Simulation summary

compound  space group  case  theory  remark  result  observed
CsGa(SeO4)2  P-3  -  r2SCAN meta-GGA  -  Cs 5p orbital occupancy per atom 6.0; normalized first moment of the occupied Cs 5p projected density of states about the VBM -5.10 eV; Ga 4s orbital occupancy per atom 0.5; normalized first moment of the occupied Ga 4s projected density of states about the VBM -7.13 eV; Ga 4p orbital occupancy per atom 0.8; normalized first moment of the occupied Ga 4p projected density of states about the VBM -5.19 eV  -
ZrAl2MgN4  Pc, monoclinic  -  r2SCAN meta-GGA  -  bulk modulus B_0 167 GPa  -
CoNiY2O6  P21/c, monoclinic  300 K  r2SCAN+U  -  grain-interior phonon thermal conductivity parallel to a at 100 nm grain size 4.8 W/m-K; κ_L ∥ b (within one 100 nm grain) 4.8 W/m-K; κ_L ∥ c (within one 100 nm grain) 5.4 W/m-K  -
BaMg2SbBi  P3m1, trigonal  Te-for-Sb substitution (Te_Sb), 1/9 substitution  DFT (PBEsol)  -  substitution energy -0.3 eV  -
Fe-langasite TaFe3Sr3Si2O14  -  -  r2SCAN+U and HSE06  -  maximum longitudinal piezoelectric modulus e 0.43 C m⁻²; largest longitudinal piezoelectric charge coefficient 7.3 pC/N; maximum shear piezoelectric charge constant 14.7 pC/N; magnitude of the hydrostatic piezoelectric coefficient d_h 0.0 pC/N; maximum longitudinal piezoelectric voltage coefficient 62.3 mV m/N; largest squared electromechanical coupling coefficient for thickness vibration 1.2 %  -
NiPd6Cu2  Fmmm  -  r2SCAN meta-GGA  -  volume 14 Å3/atom  -
BiRhBaO6  P-31c, trigonal  -  BEEF-vdW  doubtful: it includes the strain energy of another functional's geometry  enthalpy of formation -1.3 eV per atom  -
HfSiC2  Cm, monoclinic  -  r2SCAN-L  doubtful  electron effective mass m* 0.44 m_e  -
SrGaAs  Pnma  -  r2SCAN+rVV10  -  α_s (opaque sample) 59 %; VLT (10 nm film) 28 %; hyperbolic window width 0.00 eV; average interband contribution to Im(ε) in the 800–2500 nm range 8.6  -
Pt4IrCo4  C2/m, monoclinic  -  r2SCAN meta-GGA  -  enthalpy of formation 0.0 eV per atom  -
Cu2Au2YSr  P-3m1, trigonal  -  DFT (PBEsol)  -  minimum optical phonon frequency ω_min at the Γ point (imaginary modes negative) 63.13 cm-1  -
Ga3Au2Mg2  C2/m, monoclinic  -  r2SCAN meta-GGA  -  partial DOS of Au 5d states at E_F per eV and Au atom 0.080; partial DOS of Ga 4s states at E_F per eV and Ga atom 0.076; partial DOS of Ga 4p states at E_F per eV and Ga atom 0.33  -
amorphous Zn0.47Sn0.37Ga0.16O1.45  -  -  r2SCAN+rVV10  a learned potential made the glass  mean Born effective charge of gallium 3.02 e; mean Born effective charge of oxygen -2.06 e; mean Born effective charge of tin 3.97 e; mean Born effective charge of zinc 2.20 e  -
Ta2AlC(0001)/AlGaN2(010) [wurtzite (10-10)] junction, lattice match 4  -  -  r2SCAN+rVV10  this method failed a lab check: work of separation  interface separation energy 3.18 J/m^2  -
Ag3AuSe2  I4132  -  HSE06 hybrid DFT  -  calculated energy band gap 0.9 eV  band gap = 0.9 eV (powder, diffuse reflectance)
AlZnRh4Sc2  P4/mmm, tetragonal  -  r2SCAN meta-GGA  -  absorption cross section per particle volume (C_abs/V) for a small sphere immersed in water, 400 to 700 nm 18 μm²/μm³; absorption cross section per particle volume (C_abs/V) for a small sphere immersed in water, 700 to 1350 nm 5.0 μm²/μm³  -
CaCuIn6  P4/mmm  -  r2SCAN meta-GGA  -  imaginary part of the interband dielectric function at 0.5 eV 90; imaginary part of the interband dielectric function at 0.75 eV 57; imaginary part of the interband dielectric function at 1 eV 47; imaginary part of the interband dielectric function at 1.25 eV 36; imaginary part of the interband dielectric function at 1.5 eV 46; imaginary part of the interband dielectric function at 2 eV 29  -
V2FeAg2RbO8  P-3, trigonal  300 K  r2SCAN+U  -  median mean free path (MFP) of heat-conducting phonons 24 nm; median v_g (heat carriers) 2.2 km/s; median heat-carrier lifetime 11 ps  -
AlPt2Zr2Sb  I-42d, tetragonal  -  HSE06 with spin–orbit coupling  -  intrinsic conductivity per unit relaxation time (σ/τ) at T = 900 K 0.0030 ×10¹⁸ per Ω m s  -
Ca2CuAu4Si3  P-4m2  -  r2SCAN meta-GGA  -  position of the reflectivity dip 560 nm; minimum reflectance of the dip 50 %  -
BaTiO3/KNbO3 heterostructure, strained to SrTiO3 (001)  -  -  a dielectric-dependent hybrid with spin–orbit coupling  -  calculated band gap of the first layer 3.203 eV; calculated band gap of the second layer 2.983 eV  -
stannite-type SnHgCu2Te4  -  missing Hg atom (V_Hg)  r2SCAN+rVV10 with HSE06 band edges  further charges may be stable  acceptor level (−1/0) above E_v 0.03 eV; acceptor level (−1/0) below E_c 0.36 eV; double acceptor level (−2/−1) above E_v 0.10 eV; double acceptor level (−2/−1) below E_c 0.29 eV  -
CdNa2KH5  Immm, orthorhombic  in the unit cell of KNa2MgH5  r2SCAN+D4  -  static dielectric constant 13  -
LaV0.25As0.75O4  P21/c  random alloy  r2SCAN meta-GGA  -  average nearest-neighbor distance d(V–O) 1.71 angstrom; average nearest-neighbor distance d(As–O) 1.69 angstrom  -
C9H17B9FeO2  P-1, triclinic  -  r2SCAN+rVV10  -  enthalpy of formation -0.1 eV per atom  -
C14H8Cu2N6O  C2/c, monoclinic  self-trapped hole (STH)  r2SCAN+rVV10  no self-trapped carrier was found  polaron binding energy 0.00 eV  -
TiSn2O4  P42/mbc  V on Ti's site, in the growth that favours it most  r2SCAN with HSE06 band edges  -  E_form (E_F at midgap) 0.10 eV  -
SnTi3Cu4Na8O16  P-1, triclinic  -  r2SCAN+U  -  mass density 4.59 g/cc; signed distance to the hull of all other phases (positive above) 36 meV/atom  -
GaPO2S2  P1  -  SevenNet-0 (machine-learned potential)  without LO-TO splitting  highest phonon wavenumber at q = 0 (without LO–TO splitting) 925 cm-1  -
Ag3BaGe  I4mm, tetragonal  -  r2SCAN meta-GGA  -  imaginary part of the interband dielectric function at 3 eV 7.6; imaginary part of the interband dielectric function at 5 eV 4.7  -
AuGdSrSe3  Cmcm, orthorhombic  -  r2SCAN+rVV10  -  volume 25 Å3/atom  -
Zn3PtPd2  P4/mmm, tetragonal  -  r2SCAN meta-GGA  -  principal EFG component V_zz at the Pd site 5.75 ×10²¹ V/m²; EFG asymmetry (Pd) 0.00; magnitude of C_Q(Pd) 91.8 MHz; highest Pd NQR frequency 27.5 MHz  -